DFT results

1. LuTe (lutetium monotelluride) [P4/nmm]: r²SCAN+SOC calculated energy gap 0.00 eV
2. Mo3Se4S2 [P3m1]: DFT-HSE06 calculated energy gap 0.86 eV
3. Ni12Sn3Sb [P4/mmm]: DFT-r2SCAN calculated energy gap 0.00 eV
4. Zr$_{2}$Pb$_{3}$SrS$_{4}$Te$_{4}$ [Amm2], in the Ba$_{3}$SrZr$_{2}$S$_{4}$Te$_{4}$ lattice: DFT-HSE06 (remark: doubtful: a control may not isolate what it is meant to, or may not be quite as described) calculated energy gap 0.93 eV
5. YScSb [P4/nmm], (100) surface, 4.3 Å film: DFT-HSE06 calculated energy gap 0.00 eV
6. V$_{3}$Zn$_{6}$Al$_{2}$Ga intermetallic [C2/m], biaxial ε$_{∥}$ = -2.25%, (001) plane: DFT-PBEsol calculated energy gap 0.00 eV
7. Y$_{3}$Mg$_{3}$Pd$_{2}$Pt intermetallic [P$\bar{6}$2m]: DFT-r2SCAN calculated energy gap 0.00 eV
8. TaNbV$_{10}$ intermetallic [C2/m]: DFT-HSE06 calculated energy gap 0.00 eV
9. Rb$_{2}$SbClF$_{6}$ [C2/m]: DFT-HSE06 calculated energy gap 3.85 eV
10. KTlF3 [P-1]: DFT-r2SCAN calculated energy gap 2.99 eV
11. TiSc$_{2}$GeN$_{2}$ [P6$_{3}$/mmc]: DFT-r2SCAN calculated energy gap 0.00 eV
12. LiBa$_{4}$Mo$_{2}$N$_{7}$ (lithium barium molybdenum nitride) [P2/c]: DFT-HSE06 calculated energy gap 2.84 eV
13. MgNiCuZn intermetallic [F$\bar{4}$3m]: DFT-HSE06 calculated energy gap 0.00 eV
14. Tb$_{4}$Hf$_{3}$O$_{12}$ (terbium hafnium oxide) [P$\bar{1}$]: DFT-HSE06 (remark: 4f levels left out) calculated energy gap 6.01 eV
15. SrIr2Sn2 [I4/mmm]: DFT-HSE06 calculated energy gap 0.00 eV
16. BeSi$_{3}$As$_{2}$ [Cmc2$_{1}$]: DFT-r2SCAN calculated energy gap 0.93 eV
17. Pt$_{6}$Zn$_{5}$In intermetallic [Immm]: DFT-r2SCAN calculated energy gap 0.00 eV
18. Ba3In2O5Te [P4/mmm]: DFT-r2SCAN (remark: without spin-orbit coupling) calculated energy gap 0.23 eV
19. vacancy-ordered double perovskite cesium hexabromotellurate: r²SCAN0 calculated energy gap 3.45 eV [experiment: optical gap = 2.2 eV (optical)]
20. CuBe2GaTe4 [I-42m]: DD-r²SCANH with spin-orbit coupling calculated energy gap 1.45 eV
21. Ga$_{3}$SiCN$_{3}$ [Pmn2$_{1}$]: DFT-r2SCAN calculated energy gap 2.70 eV
22. MgSc$_{4}$Se$_{5}$ (magnesium scandium selenide) [I4/m]: DFT-HSE06 calculated energy gap 0.00 eV
23. BaBe$_{2}$BO$_{3}$F$_{3}$ [P6$_{3}$]: DFT-HSE06 calculated energy gap 8.23 eV
24. Na$_{2}$CuScF$_{7}$ (sodium copper scandium fluoride) [Pnma]: DFT-HSE06 calculated energy gap 4.71 eV